ordered Sn0.875Ge0.125O2 [No. 71]; r2SCAN shifted to the HSE06 gap; static index of refraction (electronic only) 1.94; optical permittivity ε_opt 3.76; n at 589 nm 1.98; birefringence in the long-wavelength limit 0.080; Δn(589 nm) 0.075; Abbe value 31
C3H5F5O2S [No. 14]; r2SCAN+rVV10 shifted to the HSE06 gap; static index of refraction (electronic only) 1.52; optical permittivity ε_opt 2.32; n at 589 nm 1.53; birefringence in the long-wavelength limit 0.075; Δn(589 nm) 0.077; Abbe value 79
KV2SbO8 [No. 62]; r2SCAN shifted to the HSE06 gap; static index of refraction (electronic only) 1.91; optical permittivity ε_opt 3.64; n at 589 nm 1.96; birefringence in the long-wavelength limit 0.078; Δn(589 nm) 0.082; Abbe value 26
SrGa2Sb2O7 [R32]; r2SCAN shifted to the HSE06 gap; static index of refraction (electronic only) 1.86; optical permittivity ε_opt 3.44; n at 589 nm 1.90; birefringence in the long-wavelength limit 0.095; Δn(589 nm) 0.112; Abbe value 25
RbTl2Al3F12 [No. 166]; r2SCAN shifted to the HSE06 gap; static index of refraction (electronic only) 1.55; optical permittivity ε_opt 2.40; n at 589 nm 1.57; birefringence in the long-wavelength limit 0.003; Δn(589 nm) 0.005; Abbe value 50
SrGeWO6 [No. 149]; r2SCAN shifted to the HSE06 gap; static index of refraction (electronic only) 1.98; optical permittivity ε_opt 3.91; n at 589 nm 2.03; birefringence in the long-wavelength limit 0.102; Δn(589 nm) 0.113; Abbe value 27
Tl2PbOsO6 [No. 148]; r2SCAN shifted to the HSE06 gap+SOC; static index of refraction (electronic only) 3.93; optical permittivity ε_opt 15.4; n at 589 nm 2.60; birefringence in the long-wavelength limit 0.097; Δn(589 nm) 0.144; direct absorption onset at α = 1 μm⁻¹ 0.81 eV
Cd2ScTaO6 [No. 14]; r2SCAN shifted to the HSE06 gap; static index of refraction (electronic only) 2.14; optical permittivity ε_opt 4.58; n at 589 nm 2.20; birefringence in the long-wavelength limit 0.027; Δn(589 nm) 0.030; Abbe value 28
Mg3Co3(AsO4)4 [No. 14]; r2SCAN+U shifted to the HSE06 gap; static index of refraction (electronic only) 1.77; optical permittivity ε_opt 3.14; n at 589 nm 1.80; birefringence in the long-wavelength limit 0.035; Δn(589 nm) 0.037; Abbe value 41
SrCdSbH [No. 156]; r2SCAN shifted to the HSE06 gap; static index of refraction (electronic only) 3.05; optical permittivity ε_opt 9.33; n at 589 nm 3.79; birefringence in the long-wavelength limit 0.337; Δn(589 nm) 0.716; direct absorption onset at α = 1 μm⁻¹ 1.94 eV
TlIBr2 [No. 166]; r2SCAN+rVV10 shifted to the HSE06 gap; static index of refraction (electronic only) 2.10; optical permittivity ε_opt 4.41; n at 589 nm 2.29; birefringence in the long-wavelength limit 0.768; Δn(589 nm) 0.997; direct absorption onset at α = 1 μm⁻¹ 2.64 eV
PbReO4Cl [No. 12]; r2SCAN+rVV10 shifted to the HSE06 gap; static index of refraction (electronic only) 1.97; optical permittivity ε_opt 3.90; n at 589 nm 2.03; birefringence in the long-wavelength limit 0.111; Δn(589 nm) 0.125; Abbe value 22
C14H13NO4 [No. 7]; r2SCAN+rVV10 shifted to the HSE06 gap; static index of refraction (electronic only) 1.77; optical permittivity ε_opt 3.14; n at 589 nm 1.83; birefringence in the long-wavelength limit 0.353; Δn(589 nm) 0.414; Abbe value 18
Pd(AsF6)2 [No. 2]; r2SCAN+rVV10 shifted to the HSE06 gap; static index of refraction (electronic only) 1.52; optical permittivity ε_opt 2.32; n at 589 nm 1.54; birefringence in the long-wavelength limit 0.011; Δn(589 nm) 0.013; Abbe value 54
LiBiCu2F8 [I422]; r2SCAN shifted to the HSE06 gap; static index of refraction (electronic only) 1.61; optical permittivity ε_opt 2.59; n at 589 nm 1.62; birefringence in the long-wavelength limit 0.030; Δn(589 nm) 0.035; Abbe value 53
RuCd2H6 [Fm-3m]; r2SCAN shifted to the HSE06 gap; static index of refraction (electronic only) 2.45; optical permittivity ε_opt 5.98; n at 589 nm 2.54; Abbe value 22; direct absorption onset at α = 1 μm⁻¹ 4.33 eV; computed excess of the optical onset over the energy gap 0.42 eV
Ca4CeN4 [No. 12]; r2SCAN shifted to the HSE06 gap; static index of refraction (electronic only) 2.65; optical permittivity ε_opt 7.02; n at 589 nm 2.85; birefringence in the long-wavelength limit 0.168; Δn(589 nm) 0.251; direct absorption onset at α = 1 μm⁻¹ 1.52 eV
C10H17N7O2 [No. 2]; r2SCAN+rVV10 shifted to the HSE06 gap; static index of refraction (electronic only) 1.78; optical permittivity ε_opt 3.17; n at 589 nm 1.87; birefringence in the long-wavelength limit 0.489; Δn(589 nm) 0.635; Abbe value 7.8
Sr2SnTe3 [No. 71]; r2SCAN+rVV10 shifted to the HSE06 gap; static index of refraction (electronic only) 3.09; optical permittivity ε_opt 9.53; birefringence in the long-wavelength limit 0.616; Δn(589 nm) 1.115; direct absorption onset at α = 1 μm⁻¹ 1.67 eV
Sr2ZrSe4 [Pbam]; r2SCAN+rVV10 shifted to the HSE06 gap; static index of refraction (electronic only) 2.58; optical permittivity ε_opt 6.66; n at 589 nm 3.00; birefringence in the long-wavelength limit 0.150; Δn(589 nm) 0.540; direct absorption onset at α = 1 μm⁻¹ 2.09 eV
KGd2CuSe4 [No. 63]; r2SCAN+rVV10 shifted to the HSE06 gap; static index of refraction (electronic only) 2.53; optical permittivity ε_opt 6.42; n at 589 nm 2.80; birefringence in the long-wavelength limit 0.125; Δn(589 nm) 0.119; direct absorption onset at α = 1 μm⁻¹ 2.09 eV
Cs6ZnBr8 [No. 148]; r2SCAN+rVV10 shifted to the HSE06 gap; static index of refraction (electronic only) 1.72; optical permittivity ε_opt 2.97; n at 589 nm 1.76; birefringence in the long-wavelength limit 0.001; Δn(589 nm) 0.001; Abbe value 33
VI2·2H2O [No. 2]; r2SCAN+U+rVV10 shifted to the HSE06 gap; static index of refraction (electronic only) 1.86; optical permittivity ε_opt 3.45; n at 589 nm 1.90; birefringence in the long-wavelength limit 0.145; Δn(589 nm) 0.162; Abbe value 28
BaSnO3 [No. 14]; r2SCAN shifted to the HSE06 gap; static index of refraction (electronic only) 1.96; optical permittivity ε_opt 3.83; n at 589 nm 2.00; birefringence in the long-wavelength limit 0.036; Δn(589 nm) 0.036; Abbe value 35 [lab value: BaSnO3 (Pm-3m): refractive index = 2.07; BaSnO3 (cubic perovskite, Pm-3m): electronic permittivity = 4.3 (single crystal, 300 K, spectroscopic ellipsometry)]